Simulation summary

Ti2Mg [P63/mmc, hexagonal] was studied in DFT-PBEsol, where its density of states within about 0.2 eV of the Fermi level equals 1.767 states/eV per atom, its spin polarisation near the Fermi level equals -9.81 % and its largest spin moment on one atom equals 0.282 μB.
PtGaGe [Pnma, orthorhombic] (wavelength: 633, thickness: 10) was studied in PBEsol, from the optical spectrum, where its plasma energy of the free electrons equals 6.21 eV.
Within DFT (LDA), Ga3Ni2 [P-3m1] is found to have an energy of formation of -0.45 eV per atom.
Within DFT (r2SCAN), LiSr2ReO6 [R-3] is found to have a computed Kane energy of the transition across the least direct gap of 0.00 eV.
Within DFT (r2SCAN), Zr3Co3Zn3H2 [P-62m, hexagonal] is found to have a volume of 13.2 Å³ per atom.
GeNCl [Pca21, orthorhombic] was studied in rev-vdW-DF2, where its volume equals 19.9 Å³ per atom.
Within DFT (r2SCAN), PdCr2Se4 [Fd-3m, cubic] is found to have a volume of 20.7 Å³ per atom.
Within DFT (r2SCAN), LiEu3N2 [P-3m1] is found to have a net moment of 3.45 μB per atom.
Sr2NiMoO6 [I4/m, tetragonal] was studied in DFT-PBE, where its largest atomic moment equals 1.52 μB, its magnetisation equals 0.00 T and its lead of parallel spins over the best other order equals -61 meV per magnetic atom. In experiments on it, the ordered moment is 1.88 μB (for Ni, at 20 K, by neutron diffraction, on a powder).
Within DFT (r2SCAN), BeAl2GeO6 [P21, monoclinic] is found to have a computed least direct gap of 5.16 eV.
Within DFT-PBE, Na13Hg5 [I4/m] is found to have a density of 4.02 g/cm³, an energy above competing phases of 6 meV/atom, a cohesive energy of 1.00 eV/atom and a states at Fermi level of 0.38 per eV per atom.
GaY2N3 [P3m1, trigonal] was studied in PBEsol0, where its computed band gap equals 2.19 eV.
Within DFT (r2SCAN), NaAlF4 [Cmcm, orthorhombic] is found to have an electronic permittivity of 1.84, a lowest optical vibration of 119 cm⁻¹, a highest vibration at Γ, with the longitudinal shift of 795 cm⁻¹ and a polar coupling factor 1/ε∞ − 1/ε0 of 0.379.
Within DFT-PBEsol, body-centered cubic Ta is found to have a bulk modulus of 209 GPa. In experiments on it, the bulk modulus is 191 GPa (bcc).
Ga2Al2GeO8 [C2/m] was studied in DFT (r2SCAN), where its energy of formation equals -2.48 eV per atom.
AuAg2Pd [P-6m2, hexagonal] was studied in PET-OMat-S (machine-learned potential), where its bulk modulus equals 116 GPa.
Within r2SCAN+rVV10, KOH·4H2O [I41md, tetragonal] (nonmagnetic calculation) is found to have a density of 1.83 g/cm³ and a cohesive energy of 3.57 eV/atom.
A free-standing 2D crystal of 1T-TaS2 [P-3m1, trigonal] (N = 2 layers) was studied in rVV10, where its cleavage energy equals 0.49 J/m².
Within r2SCAN, from the optical spectrum, LuNb2AlC2 [P63/mmc] is found to have a plasma energy of the free electrons of 4.13 eV.
Au2ICl [I41md] was studied in rev-vdW-DF2, where its computed band gap equals 1.92 eV.
Within DFT (r2SCAN), CaLu2S4 [C2/m] is found to have an energy of formation of -2.38 eV per atom.
Cs2PtC2 [P-3m1, trigonal] (start: HSE06) was studied in derived from G0W0 from HSE06, where its widening of HSE06's gap by G0W0 equals 0.62 eV.
AgIr [P4/mmm, tetragonal] was studied in vdW-DF-cx, where its computed band gap equals 0.00 eV.
Within DFT (LDA), a free-standing 2D crystal of ZrMoS4 [Pmmn, orthorhombic] (1-layer) is found to have a cleavage energy of 0.38 J/m².